{"formula": "argon (Ar)", "sg": "P6_3/mmc", "case": "external pressure of 3 GPa", "xc": "optB86b-vdW", "atomic volume [Å3/atom]": 27.0}
{"formula": "antiperovskite Ca3OSn", "sg": "Pm-3m", "case": "external pressure of 0.5 GPa", "xc": "MACE-MPA-0 (machine-learned potential)", "atomic volume [Å3/atom]": 22.9, "measured": "Ca3OSn (Pm-3m) at ambient pressure: volume 22.59 Å³/atom (diffraction)"}